{"compound": "tetragonal AgIn3As2Se2", "space_group": "P-4m2, #115", "method": "r²SCAN+rVV10", "ratio of bulk modulus to shear modulus": 3.03, "compressional wave velocity [km/s]": 3.78, "shear wave velocity [km/s]": 1.81, "mean sound speed [km/s]": 2.03, "Debye temperature (Θ_D) [K]": 200, "κ_L,min [W/m-K]": 0.45}
{"compound": "orthorhombic Mg(XeF2)2(AsF6)2", "space_group": "Pbam, #55", "method": "r²SCAN+rVV10", "ratio of bulk modulus to shear modulus": 1.78, "compressional wave velocity [km/s]": 2.74, "shear wave velocity [km/s]": 1.56, "mean sound speed [km/s]": 1.73, "Debye temperature (Θ_D) [K]": 205, "κ_L,min [W/m-K]": 0.52}
{"compound": "cubic WMn4Al", "space_group": "F-43m, #216", "method": "r2SCAN", "remark": "metallic, and in good metals electrons carry most of the heat", "ratio of bulk modulus to shear modulus": 1.65, "compressional wave velocity [km/s]": 5.58, "shear wave velocity [km/s]": 3.23, "mean sound speed [km/s]": 3.59, "Debye temperature (Θ_D) [K]": 458, "κ_L,min [W/m-K]": 1.2}
{"compound": "orthorhombic HfZr2As3", "space_group": "Immm, #71", "method": "r2SCAN", "remark": "metallic, and in good metals electrons carry most of the heat", "ratio of bulk modulus to shear modulus": 1.88, "compressional wave velocity [km/s]": 5.21, "shear wave velocity [km/s]": 2.90, "mean sound speed [km/s]": 3.23, "Debye temperature (Θ_D) [K]": 354, "κ_L,min [W/m-K]": 0.83}
{"compound": "Cs2TlVF6", "space_group": "R-3m", "method": "r²SCAN+U", "ratio of bulk modulus to shear modulus": 2.70, "compressional wave velocity [km/s]": 3.36, "shear wave velocity [km/s]": 1.67, "mean sound speed [km/s]": 1.88, "Debye temperature (Θ_D) [K]": 207, "κ_L,min [W/m-K]": 0.51}
{"compound": "monoclinic Sr3Au2Sn4", "space_group": "C2/m, #12", "method": "r2SCAN", "remark": "metallic, and in good metals electrons carry most of the heat", "ratio of bulk modulus to shear modulus": 1.90, "compressional wave velocity [km/s]": 3.40, "shear wave velocity [km/s]": 1.89, "mean sound speed [km/s]": 2.11, "Debye temperature (Θ_D) [K]": 205, "κ_L,min [W/m-K]": 0.43}
{"compound": "Ti4Mo3Zn", "space_group": "Pmmm", "method": "r2SCAN", "remark": "metallic, and in good metals electrons carry most of the heat", "ratio of bulk modulus to shear modulus": 3.66, "compressional wave velocity [km/s]": 5.50, "shear wave velocity [km/s]": 2.46, "mean sound speed [km/s]": 2.78, "Debye temperature (Θ_D) [K]": 331, "κ_L,min [W/m-K]": 0.93}
{"compound": "tetragonal Ca2YSn9", "space_group": "P4/mmm, #123", "method": "r2SCAN", "remark": "metallic, and in good metals electrons carry most of the heat", "ratio of bulk modulus to shear modulus": 2.09, "compressional wave velocity [km/s]": 3.69, "shear wave velocity [km/s]": 1.99, "mean sound speed [km/s]": 2.22, "Debye temperature (Θ_D) [K]": 223, "κ_L,min [W/m-K]": 0.48}
{"compound": "orthorhombic NaBa3Nd3Si6O20", "space_group": "Ama2, #40", "method": "r2SCAN", "ratio of bulk modulus to shear modulus": 2.10, "compressional wave velocity [km/s]": 5.82, "shear wave velocity [km/s]": 3.14, "mean sound speed [km/s]": 3.51, "Debye temperature (Θ_D) [K]": 421, "κ_L,min [W/m-K]": 1.1}
{"compound": "cubic EuFe4Sb12", "space_group": "Im-3, #204", "method": "r2SCAN", "remark": "metallic, and in good metals electrons carry most of the heat", "ratio of bulk modulus to shear modulus": 1.30, "compressional wave velocity [km/s]": 4.36, "shear wave velocity [km/s]": 2.69, "mean sound speed [km/s]": 2.96, "Debye temperature (Θ_D) [K]": 311, "κ_L,min [W/m-K]": 0.67, "observed": "mean speed of sound = 2.79 km/s (filled skutterudite, powder, 57Fe nuclear inelastic scattering)"}
{"compound": "La5Fe2", "space_group": "C2/c", "method": "r2SCAN", "remark": "metallic, and in good metals electrons carry most of the heat", "ratio of bulk modulus to shear modulus": 2.35, "compressional wave velocity [km/s]": 2.69, "shear wave velocity [km/s]": 1.40, "mean sound speed [km/s]": 1.57, "Debye temperature (Θ_D) [K]": 151, "κ_L,min [W/m-K]": 0.32}
{"compound": "orthorhombic Sn5Sb4Te", "space_group": "Immm, #71", "method": "r²SCAN+rVV10", "remark": "metallic, and in good metals electrons carry most of the heat", "ratio of bulk modulus to shear modulus": 2.05, "compressional wave velocity [km/s]": 3.72, "shear wave velocity [km/s]": 2.02, "mean sound speed [km/s]": 2.26, "Debye temperature (Θ_D) [K]": 219, "κ_L,min [W/m-K]": 0.46}
{"compound": "CaMn(HAsO4)2·2H2O", "space_group": "P-1", "method": "r²SCAN+U+rVV10", "ratio of bulk modulus to shear modulus": 2.17, "compressional wave velocity [km/s]": 5.06, "shear wave velocity [km/s]": 2.70, "mean sound speed [km/s]": 3.02, "Debye temperature (Θ_D) [K]": 407, "κ_L,min [W/m-K]": 1.2}
{"compound": "tetragonal SrMgZnSn2", "space_group": "P4/nmm, #129", "method": "r2SCAN", "remark": "metallic, and in good metals electrons carry most of the heat", "ratio of bulk modulus to shear modulus": 1.65, "compressional wave velocity [km/s]": 4.06, "shear wave velocity [km/s]": 2.35, "mean sound speed [km/s]": 2.61, "Debye temperature (Θ_D) [K]": 262, "κ_L,min [W/m-K]": 0.56}
{"compound": "monoclinic LaCu6", "method": "r2SCAN", "remark": "metallic, and in good metals electrons carry most of the heat", "ratio of bulk modulus to shear modulus": 3.52, "compressional wave velocity [km/s]": 4.19, "shear wave velocity [km/s]": 1.90, "mean sound speed [km/s]": 2.14, "Debye temperature (Θ_D) [K]": 260, "κ_L,min [W/m-K]": 0.73}
{"compound": "monoclinic RbErP2O7", "space_group": "P21/c, #14", "method": "r2SCAN", "ratio of bulk modulus to shear modulus": 1.41, "compressional wave velocity [km/s]": 4.23, "shear wave velocity [km/s]": 2.56, "mean sound speed [km/s]": 2.83, "Debye temperature (Θ_D) [K]": 335, "κ_L,min [W/m-K]": 0.82}
{"compound": "monoclinic Sc2Pd2Ga", "space_group": "C2/c, #15", "method": "r2SCAN", "remark": "metallic, and in good metals electrons carry most of the heat", "ratio of bulk modulus to shear modulus": 4.21, "compressional wave velocity [km/s]": 4.65, "shear wave velocity [km/s]": 1.98, "mean sound speed [km/s]": 2.23, "Debye temperature (Θ_D) [K]": 255, "κ_L,min [W/m-K]": 0.70}
{"compound": "tetragonal CuFeS2", "space_group": "I-42d, #122", "method": "r2SCAN", "ratio of bulk modulus to shear modulus": 3.10, "compressional wave velocity [km/s]": 5.31, "shear wave velocity [km/s]": 2.52, "mean sound speed [km/s]": 2.84, "Debye temperature (Θ_D) [K]": 322, "κ_L,min [W/m-K]": 0.84, "observed": "longitudinal speed of sound = 4.72 km/s (tetragonal chalcopyrite, ceramic, 300 K, ultrasonic 5 MHz transducer), transverse speed of sound = 2.536 km/s (tetragonal chalcopyrite, ceramic, 300 K, ultrasonic 5 MHz transducer), mean speed of sound = 2.831 km/s (polycrystal, 97% dense, ultrasonic), Debye temperature = 319 K (tetragonal chalcopyrite, ceramic, 300 K, from elastic constants, derived from ultrasonic sound velocities)"}
{"compound": "monoclinic NiAl", "space_group": "C2/m, #12", "method": "r2SCAN", "remark": "metallic, and in good metals electrons carry most of the heat", "ratio of bulk modulus to shear modulus": 2.07, "compressional wave velocity [km/s]": 6.83, "shear wave velocity [km/s]": 3.70, "mean sound speed [km/s]": 4.13, "Debye temperature (Θ_D) [K]": 538, "κ_L,min [W/m-K]": 1.5}
{"compound": "C4H6CoO6", "space_group": "P21/c", "method": "r²SCAN+U+rVV10", "ratio of bulk modulus to shear modulus": 0.87, "compressional wave velocity [km/s]": 3.83, "shear wave velocity [km/s]": 2.58, "mean sound speed [km/s]": 2.82, "Debye temperature (Θ_D) [K]": 408, "κ_L,min [W/m-K]": 1.2}
{"compound": "Sc2In3", "space_group": "P4/m", "method": "r2SCAN", "remark": "metallic, and in good metals electrons carry most of the heat", "ratio of bulk modulus to shear modulus": 1.65, "compressional wave velocity [km/s]": 4.41, "shear wave velocity [km/s]": 2.56, "mean sound speed [km/s]": 2.84, "Debye temperature (Θ_D) [K]": 299, "κ_L,min [W/m-K]": 0.66}
{"compound": "Zr2Ni9Ga", "space_group": "P4/mmm", "method": "r2SCAN", "remark": "metallic, and in good metals electrons carry most of the heat", "ratio of bulk modulus to shear modulus": 2.23, "compressional wave velocity [km/s]": 5.89, "shear wave velocity [km/s]": 3.12, "mean sound speed [km/s]": 3.49, "Debye temperature (Θ_D) [K]": 451, "κ_L,min [W/m-K]": 1.3}
{"compound": "tetragonal Ti10CoSb5", "space_group": "I422, #97", "method": "r2SCAN", "remark": "metallic, and in good metals electrons carry most of the heat", "ratio of bulk modulus to shear modulus": 1.87, "compressional wave velocity [km/s]": 5.67, "shear wave velocity [km/s]": 3.17, "mean sound speed [km/s]": 3.53, "Debye temperature (Θ_D) [K]": 402, "κ_L,min [W/m-K]": 0.98}
{"compound": "monoclinic Ni3(AsO4)2", "method": "r²SCAN+U", "ratio of bulk modulus to shear modulus": 1.94, "compressional wave velocity [km/s]": 6.52, "shear wave velocity [km/s]": 3.60, "mean sound speed [km/s]": 4.01, "Debye temperature (Θ_D) [K]": 540, "κ_L,min [W/m-K]": 1.6}